Crystal; Symmetry; Case; experiment; Theory; Result
SrMgTe2; R-3m, rhombohedral; temperature: 300 K; -; r2SCAN+rVV10; "phonon thermal conductivity along the a axis 2.0 W m-1 K-1; κL along b 2.0 W m-1 K-1; lattice thermal conductivity κl in the c direction 2.9 W m-1 K-1"
CdV2O6; C2/m, monoclinic; -; -; r²SCAN; "shortest V–O bond length 1.63 Å; shortest Cd–O bond length 2.23 Å"
MgS; F-43m; Mg vacancy; -; r2SCAN with HSE06 band edges; "0–0 transition energy for electron capture starting from charge state -1 1.87 eV; structural relaxation energy after a defect of charge -1 captures an electron 0.67 eV; average phonon energy for electron capture in charge state -1 37 meV; S (Huang–Rhys, lower bound) for e⁻ capture at q = -1 17.9; classical barrier for nonradiative electron capture in the -1 charge state 0.53 eV; peak emission energy Eem for electron capture at charge -1 (if radiative) 1.19 eV"
Y2ScIn3; P4/mmm, tetragonal; -; -; r²SCAN; "mean atoms-in-molecules (AIM) charge on Y 1.38 e; mean atoms-in-molecules (AIM) charge on Sc 1.34 e; mean atoms-in-molecules (AIM) charge on In -1.37 e"
tau-MnAl; P4/mmm; at 300 K; -; r²SCAN; "frequency below which phonons contribute 50% of κL in 100 nm grains 166 cm^-1; frequency below which phonons contribute 90% of κL in 100 nm grains 276 cm^-1"
Zr5Si3; I4/mcm, tetragonal; -; -; r²SCAN; mean imaginary part of the interband dielectric function from 800 to 2500 nm 39
BS2; P21/c, monoclinic; chlorine at the sulfur position (Cl_S), Wyckoff position 4e (0.24, 0.03, 0.27), at the chemical potential limit most favorable to the defect; -; r2SCAN+rVV10 with HSE06 band edges; defect formation energy E^f for a mid-gap Fermi level 1.91 eV
pyrite-type MgTe2; -; oxygen at the tellurium position (O_Te); -; HSE06; "ε(0/-) − Ev 0.51 eV; Ec − ε(0/-) 1.31 eV; ε(-/2-) − Ev 0.80 eV; Ec − ε(-/2-) 1.02 eV"
MgPd14Zn; P4/mmm, tetragonal; -; -; r²SCAN; "mean atoms-in-molecules (AIM) charge on Mg 1.62 e; mean atoms-in-molecules (AIM) charge on Pd -0.16 e; mean atoms-in-molecules (AIM) charge on Zn 0.59 e"
SrLaAuTeSe2; Cmcm, orthorhombic; -; -; r2SCAN+rVV10; electron effective mass m* 0.82 m0
ZnSiAs2(110)/InS(100) interface; -; -; -; r2SCAN+rVV10; "work of interfacial separation 0.61 J/m²; shortest nearest-neighbor distance across the interface 2.16 Å; interface dipole -0.26 eV"
Fe5Pd7; C2/m, monoclinic; -; -; r²SCAN; bulk modulus B 176 GPa
Nb4O5(201) surface; P42/nmc, tetragonal; -; -; r²SCAN; Ead (intact NH3, r2SCAN) -1.25 eV
Cd(0001) on TiB(101) (FeB structure); -; -; -; r2SCAN+rVV10; "work of separation (WoS) 2.09 J/m²; work of adhesion (capped at twice the metal surface energy) 0.92 J/m²; Young contact angle θY 0 °; separation between the metal and substrate slabs 1.74 Å"
CdAl2I8; C2/m, monoclinic; -; -; r2SCAN with spin–orbit coupling; "valence-band spin splitting 0.00 meV; valence-band spin-splitting coefficient α 0.00 eV Å; spin splitting of the conduction band 0.00 meV; spin-splitting parameter α of the conduction band 0.00 eV Å"
ZnV2O4; I41/a, tetragonal; -; ZnV2O4 (Fd-3m): ordered moment = 0.65 μB (for V, in the slightly tetragonal phase below 51 K, at 1.8 K, by neutron diffraction, on a powder); HSE06; max abs(m) in V atomic spheres 1.52 μB